Simulation summary

Experimentally, SnCl2 (Pnma) has a density of 3.9 g/cm³ (298 K) and a = 7.793, b = 4.43, c = 9.207 Å (diffraction, on the paper's own axes). When PbCl2-type tin dichloride is calculated with rVV10, the density ρ is 3.976 g/cc, the mean NN distance is 2.772 Å, the unit cell dimension a is 7.745 Å, the unit-cell edge length b is 4.440 Å, the c is 9.212 Å and the average distance from the Sn site to its 6 nearest neighbors is 2.943 Å. When Bi6WO12 (R-3) is calculated with r²SCAN, the density ρ is 9.19 g/cc, the E_compound − E_competing phases is 13 meV per atom and the E_coh is 4.47 eV atom⁻¹. Experiment gives CdLiP (F-43m) a = 6.089 Å (powder X-ray diffraction). We ran r²SCAN on half-Heusler CdLiP and found that its density ρ is 4.416 g/cc, its mean NN distance is 2.638 Å, its unit cell dimension a is 6.092 Å and its average distance from the Cd site to its 4 nearest neighbors is 2.638 Å. We ran r2SCAN+U on NdCu3Fe4O12 (Im-3) and found that its density ρ is 6.14 g/cc and its E_compound − E_competing phases is 21 meV per atom. We ran r²SCAN on orthorhombic GaPuSb2 (C222_1) and found that its density ρ is 8.86 g/cc, its E_compound − E_competing phases is 41 meV per atom, its E_coh is 3.38 eV atom⁻¹ and its density of states at the Fermi level is 0.33 per eV per atom. When tetragonal NbTiAlO6 (P4_2nm) is calculated with r²SCAN, the density ρ is 4.72 g/cc. When CoGaGeO5 (P-1) is calculated with r2SCAN+U, the density ρ is 5.75 g/cc and the E_compound − E_competing phases is 22 meV per atom. When hexagonal MoHgTe2 (P-6m2) is calculated with optB86b-vdW, the density ρ is 8.54 g/cc and the E_compound − E_competing phases is 13 meV per atom. When hexagonal Mo3W4Te6S8 (P-6) is calculated with r2SCAN+rVV10, the density ρ is 7.18 g/cc, the E_compound − E_competing phases is 24 meV per atom and the E_coh is 4.98 eV atom⁻¹. When NbV4Co5 (P4/mmm) is calculated with r²SCAN, the density ρ is 8.236 g/cc, the mean NN distance is 2.494 Å, the unit cell dimension a is 2.636 Å, the c is 17.15 Å and the average distance from the Co site to its 12 nearest neighbors is 2.569 Å. When InAl2B2Sb4P (Imm2) is calculated with r²SCAN, the density ρ is 4.945 g/cc, the mean NN distance is 2.340 Å, the unit cell dimension a is 4.037 Å, the unit-cell edge length b is 20.53 Å, the c is 5.741 Å and the average distance from the P site to its 4 nearest neighbors is 2.444 Å. When AlAsO4 (trigonal, P3121) is measured, the density is 3.359 g/cm³. We ran r²SCAN on monoclinic aluminum orthoarsenate (AlAsO4) (P2/c) and found that its density ρ is 5.218 g/cc, its mean NN distance is 1.807 Å, its unit cell dimension a is 4.284 Å, its unit-cell edge length b is 5.251 Å, its c is 4.697 Å and its β (conventional cell) is 92.00 degrees. When orthorhombic strontium tantalum oxynitride (SrTaO2N) (Ama2) is calculated with r²SCAN, the density ρ is 8.00 g/cc. When orthorhombic Co18Fe6Na3SiP14 (Cmm2) is calculated with r²SCAN, the density ρ is 6.27 g/cc, the E_compound − E_competing phases is 76 meV per atom, the E_coh is 4.41 eV atom⁻¹ and the density of states at the Fermi level is 0.49 per eV per atom. We ran PBEsol on LaCrCoSi2 (P4/nmm) and found that its density ρ is 6.22 g/cc, its E_compound − E_competing phases is 101 meV per atom and its density of states at the Fermi level is 0.55 per eV per atom. When tetragonal Ga4Ru3CoLa2 (P-4m2) is calculated with r²SCAN, the density ρ is 8.23 g/cc. We ran r²SCAN on tetragonal InPt4Sr2Ge3 (P-4m2) and found that its density ρ is 10.5 g/cc. When amorphous Si–Se (22 at.% Si and 78 at.% Se) is calculated with r2SCAN+rVV10 (remark: a learned potential made the glass), the density ρ is 3.59 g/cc. When trigonal AuPt2 (P-3m1) is calculated with revTPSS, the density ρ is 20.83 g/cc and the density of states at the Fermi level is 1.21 per eV per atom. When amorphous lanthanum hafnium oxynitride (La0.91Hf0.09O1.432N0.075) is calculated with r2SCAN+rVV10 (remark: a learned potential made the glass), the density ρ is 6.445 g/cc, the modulus of elasticity in tension is 80.8 GPa, the average cation CN is 6.18, the average bond length is 2.424 Å and the energy of formation is -3.55 eV atom⁻¹. We ran PBEsol on LaMnTiSi2 (I-4m2) and found that its density ρ is 5.539 g/cc, its mean NN distance is 2.626 Å, its unit cell dimension a is 4.026 Å, its c is 11.02 Å and its average distance from the Si site to its 5 nearest neighbors is 2.509 Å. When amorphous Sn0.44In0.29Ga0.14Zn0.13Ox is calculated with r2SCAN+rVV10 (remark: a learned potential made the glass), the density ρ is 6.460 g/cc, the modulus of elasticity in tension is 115 GPa, the average cation CN is 5.58, the average bond length is 2.074 Å and the energy of formation is -1.78 eV atom⁻¹. When rhombohedral BiKSTe (R3m) (50% unlike-species pairs, R3m ordering) is calculated with HSE06, the density ρ is 5.259 g/cc, the mean NN distance is 2.944 Å, the unit cell dimension a is 8.888 Å and the c is 22.58 Å. When tetragonal Sr2K5O2 (I-42m) is calculated with r²SCAN, the density ρ is 1.45 g/cc, the E_compound − E_competing phases is 61 meV per atom, the E_coh is 2.76 eV atom⁻¹ and the density of states at the Fermi level is 0.41 per eV per atom.